{"formula": "Tl2AgInF6", "sg": "Fm-3m", "xc": "r2SCAN", "mean Bader basin volume (Tl) [Å³]": 29.4, "mean Bader basin volume (Ag) [Å³]": 17.8, "mean Bader basin volume (In) [Å³]": 10.8, "mean Bader basin volume (F) [Å³]": 14.7}
{"formula": "non-crystalline Al19.8Ti16.8O63.4", "xc": "r²SCAN+rVV10", "remark": "a learned potential made the glass", "electronic dielectric constant": 4.05, "static dielectric constant": 15.7}
{"formula": "cubic antiperovskite K3OI", "case": "native iodine interstitial", "xc": "DD-RSH-CAM", "transition level above valence band (0/-1) [eV]": 2.27, "transition level below conduction band (0/-1) [eV]": 1.97}
{"formula": "CuAl(10-1) on a TcP3(100) substrate", "xc": "r²SCAN+rVV10", "remark": "this method failed a lab check: work of separation", "work of separation [J/m²]": 1.98}
{"formula": "Tl2TiO3", "sg": "#62", "xc": "HSE06", "calculated band gap [eV]": 2.88}
{"formula": "Sr2CuWO6", "sg": "#87", "measured": "Néel temperature 24 K (by muon spin rotation, on a polycrystal), Curie-Weiss temperature -116 K", "xc": "r2SCAN", "Neel temperature [K]": 34, "mean field temperature [K]": 74, "Curie Weiss temperature [K]": -89, "magnon bandwidth [meV]": 46, "fastest magnon speed [km/s]": 37}
{"formula": "MoIr7", "sg": "#225", "xc": "r2SCAN", "volume [Å³/atom]": 14.3}
{"formula": "LiScBr4", "sg": "#10", "case": "temperature: 300", "xc": "Boltzmann equation in PET-MAD, on a structure that the potential relaxed and DFT didn't", "mean width of the phonons, as a share of their frequency, at 300 K by the Boltzmann equation in a learned potential [%]": 55.35}